Compound; Symmetry; Case; Theory; Remark; Result; observed
As₂Te₃; P1̄; Bi incorporated on the As sublattice (Bi_As) (3-fold site), sublattice concentration 1/20; MS1; -; "theoretical largest eigenvalue gap in the neighborhood of the Fermi level 0.430 eV; theoretical energy of the lowest unoccupied state relative to the highest occupied state 0.430 eV"; undoped As2Te3 (amorphous): optical gap = 0.83 eV (298 K, Tauc gap)
ordered GaP₀.₃₇₅As₀.₅Sb₀.₁₂₅; Pm; -; HSE; -; "theoretical largest eigenvalue gap in the neighborhood of the Fermi level 1.146 eV; theoretical energy of the lowest unoccupied state relative to the highest occupied state 1.146 eV"; -
MgCu₂SiS₄; Pmn2₁; Pd incorporated on the Si sublattice (Pd_Si), sublattice concentration 1/4; DD-r2SCANH; -; "theoretical largest eigenvalue gap in the neighborhood of the Fermi level 1.960 eV; theoretical energy of the lowest unoccupied state relative to the highest occupied state 0.948 eV"; undoped MgCu2SiS4 (Pmn21): optical gap = 3.2 eV (at an unstated temperature, by diffuse reflectance)
ordered Ga₀.₂₅Al₀.₇₅P₀.₇₅As₀.₂₅; Amm2; -; HSE; -; "theoretical largest eigenvalue gap in the neighborhood of the Fermi level 1.955 eV; theoretical energy of the lowest unoccupied state relative to the highest occupied state 1.955 eV"; -
PdZnF₆; R3̄; Cd incorporated on the Zn sublattice (Cd_Zn), sublattice concentration 1/4; HSE; -; "theoretical largest eigenvalue gap in the neighborhood of the Fermi level 3.663 eV; theoretical energy of the lowest unoccupied state relative to the highest occupied state 3.663 eV"; -
chalcopyrite CuGaS2; I-42d; Te substituting for Cu, 1 in 8; HSE; doubtful; theoretical largest eigenvalue gap in the neighborhood of the Fermi level 0.978 eV; undoped CuGaS2 (I-42d): band gap = 2.43 eV
RhTaO₄; P2/c; Mn incorporated on the Rh sublattice (Mn_Rh), sublattice concentration 1/4; DSH; -; "theoretical largest eigenvalue gap in the neighborhood of the Fermi level 2.661 eV; theoretical energy of the lowest unoccupied state relative to the highest occupied state 2.661 eV; net μ_spin per cell 4 Bohr magnetons; largest local magnetic moment (spin contribution) 3.668 Bohr magnetons"; -
RbIO₃; Pmn2₁; P incorporated on the O sublattice (P_O) (2-fold site), sublattice concentration 1/24; r2SCAN+D3(BJ)-ATM; -; "theoretical largest eigenvalue gap in the neighborhood of the Fermi level 1.397 eV; theoretical energy of the lowest unoccupied state relative to the highest occupied state 0.847 eV"; undoped RbIO3 (R3m): band gap = 4.0 eV (powder)
y-Y₂Si₂O₇; -; Se incorporated on the Si sublattice (Se_Si) (site 2 of 2), sublattice concentration 1/8; GGA-PBEsol; -; "theoretical largest eigenvalue gap in the neighborhood of the Fermi level 4.764 eV; theoretical energy of the lowest unoccupied state relative to the highest occupied state 4.764 eV"; -
LiNbO3-type ZnGeO₃; R3c; Se incorporated on the Ge sublattice (Se_Ge), sublattice concentration 1/8; r²SCAN; -; "theoretical largest eigenvalue gap in the neighborhood of the Fermi level 2.340 eV; theoretical energy of the lowest unoccupied state relative to the highest occupied state 2.340 eV"; -
MgCu2SiSe3Te; Cm; Ge substituting for Si, 1 in 4; GGA-PBEsol; -; "theoretical largest eigenvalue gap in the neighborhood of the Fermi level 0.469 eV; theoretical energy of the lowest unoccupied state relative to the highest occupied state 0.469 eV"; -
Ni2SiO4; Fd-3m; Cu substituting for Si, 1 in 4; HSE; doubtful; "theoretical largest eigenvalue gap in the neighborhood of the Fermi level 2.286 eV; theoretical energy of the lowest unoccupied state relative to the highest occupied state 0.000 eV; net μ_spin per cell 13 Bohr magnetons; largest local magnetic moment (spin contribution) 1.683 Bohr magnetons"; -
Cs₂K₂ZnSb₂; R3̄m; Te incorporated on the Sb sublattice (Te_Sb), sublattice concentration 1/8; GGA-PBEsol; -; "theoretical largest eigenvalue gap in the neighborhood of the Fermi level 0.740 eV; theoretical energy of the lowest unoccupied state relative to the highest occupied state 0.000 eV"; -
Ag₃BrI₂; Cm; neutral O interstitial (Oᵢ), calculated in a cell of 30 atoms; DD-r2SCANH; -; "theoretical largest eigenvalue gap in the neighborhood of the Fermi level 3.232 eV; theoretical energy of the lowest unoccupied state relative to the highest occupied state 3.232 eV"; -
La3CuSnSe7; P63; Br substituting for Se (site 1 of 3), 1 in 14; HSE; doubtful: the run may have ended in a false, metastable or unconverged electronic or spin state; "theoretical largest eigenvalue gap in the neighborhood of the Fermi level 0.877 eV; theoretical energy of the lowest unoccupied state relative to the highest occupied state 0.000 eV; net μ_spin per cell 0.250 Bohr magnetons; largest local magnetic moment (spin contribution) 0.063 Bohr magnetons"; -
Ca₂Bi₂Se₅; P3̄m1; As incorporated on the Se sublattice (As_Se) (next to 3 Bi), 20% As doping; rVV10; -; "theoretical largest eigenvalue gap in the neighborhood of the Fermi level 0.555 eV; theoretical energy of the lowest unoccupied state relative to the highest occupied state 0.000 eV"; -
Mg₂MnI₆; -; 2D form; r²SCAN; -; "theoretical largest eigenvalue gap in the neighborhood of the Fermi level 2.873 eV; theoretical energy of the lowest unoccupied state relative to the highest occupied state 2.873 eV"; -
AgGa₃As₂Se₂; P4̄m2; Al incorporated on the Ga sublattice (Al_Ga) (next to 2 As and 2 Se), sublattice concentration 1/12; SCAN+rVV10; -; "theoretical largest eigenvalue gap in the neighborhood of the Fermi level 0.319 eV; theoretical energy of the lowest unoccupied state relative to the highest occupied state 0.319 eV"; -
stannite Cu₂CdSiTe₄; -; Se incorporated on the Cu sublattice (Se_Cu), sublattice concentration 1/8; HSE; doubtful; theoretical largest eigenvalue gap in the neighborhood of the Fermi level 0.546 eV; -
Cd5ZnS5Te; Cm; -; evGW0@PBEsol; -; "theoretical largest eigenvalue gap in the neighborhood of the Fermi level 1.144 eV; theoretical energy of the lowest unoccupied state relative to the highest occupied state 1.144 eV"; -
Ba₂SrHf₂O₇; I4/mmm; La incorporated on the Ba sublattice (La_Ba), sublattice concentration 1/4; DD-r2SCANH; doubtful; "theoretical largest eigenvalue gap in the neighborhood of the Fermi level 4.633 eV; net μ_spin per cell 0.000 Bohr magnetons; largest local magnetic moment (spin contribution) 0.041 Bohr magnetons"; -
Ca₂SnO₄; Pbam; As incorporated on the O sublattice (As_O) (4-fold site), sublattice concentration 1/16; r2SCANh; -; "theoretical largest eigenvalue gap in the neighborhood of the Fermi level 1.233 eV; theoretical energy of the lowest unoccupied state relative to the highest occupied state 1.233 eV; net μ_spin per cell 1 Bohr magnetons; largest local magnetic moment (spin contribution) 0.495 Bohr magnetons"; undoped Ca2SnO4 (Pbam): band gap = 5.05 eV
Ruddlesden–Popper Ba₃Sn₂O₇; -; Pb incorporated on the Sn sublattice (Pb_Sn), sublattice concentration 1/4; N12-SX; -; "theoretical largest eigenvalue gap in the neighborhood of the Fermi level 2.772 eV; theoretical energy of the lowest unoccupied state relative to the highest occupied state 2.772 eV"; -
3R-ScCuO₂; -; Cd incorporated on the Cu sublattice (Cd_Cu), sublattice concentration 1/7; GGA-PBEsol; -; "theoretical largest eigenvalue gap in the neighborhood of the Fermi level 1.151 eV; theoretical energy of the lowest unoccupied state relative to the highest occupied state 0.000 eV"; undoped ScCuO2 (3-layer polytype, R-3m): optical gap = 3.88 eV (powder, UV-vis absorption spectra)
Sr4BiBr5; C2/m; neutral Br vacancy (site 2 of 3), 30-atom cell; evGW0@r2SCAN; -; "theoretical largest eigenvalue gap in the neighborhood of the Fermi level 1.580 eV; theoretical energy of the lowest unoccupied state relative to the highest occupied state 1.580 eV"; -
KMgAgS₂; P2/c; -; HSE; -; "theoretical largest eigenvalue gap in the neighborhood of the Fermi level 3.267 eV; theoretical energy of the lowest unoccupied state relative to the highest occupied state 3.267 eV"; -
Ba₂CuO₂F; R3̄m; neutral Ba vacancy (V_Ba), calculated in a cell of 42 atoms; HSE; doubtful: the run may have ended in a false, metastable or unconverged electronic or spin state; "theoretical largest eigenvalue gap in the neighborhood of the Fermi level 2.110 eV; largest local magnetic moment (spin contribution) 0.348 Bohr magnetons"; -
LN-type ZnTiO₃; -; -; HSE; -; "theoretical largest eigenvalue gap in the neighborhood of the Fermi level 4.487 eV; theoretical energy of the lowest unoccupied state relative to the highest occupied state 4.487 eV"; ZnTiO3 (R-3): band gap = 3.06 eV
LaYSc₂O₆; Pmn2₁; neutral Sc-on-Y antisite (Sc_Y), calculated in a cell of 40 atoms; vdW-DF; -; "theoretical largest eigenvalue gap in the neighborhood of the Fermi level 4.199 eV; theoretical energy of the lowest unoccupied state relative to the highest occupied state 4.199 eV"; -
monoclinic Ba₂CoSi₂O₇; -; neutral H interstitial (Hᵢ), calculated in a cell of 24 atoms; HSE; -; "theoretical largest eigenvalue gap in the neighborhood of the Fermi level 2.356 eV; theoretical energy of the lowest unoccupied state relative to the highest occupied state 2.356 eV; net μ_spin per cell 5 Bohr magnetons; largest local magnetic moment (spin contribution) 2.613 Bohr magnetons"; -
ordered Hf₀.₂₅Zr₀.₇₅O₂; C222; neutral O vacancy (V_O) (site 3 of 3), calculated in a cell of 36 atoms; r2SCAN+D3(BJ); -; "theoretical largest eigenvalue gap in the neighborhood of the Fermi level 3.242 eV; theoretical energy of the lowest unoccupied state relative to the highest occupied state 1.305 eV"; -
LiTlZnSe2; P3m1; -; HSE; -; "theoretical largest eigenvalue gap in the neighborhood of the Fermi level 1.424 eV; theoretical energy of the lowest unoccupied state relative to the highest occupied state 1.424 eV"; -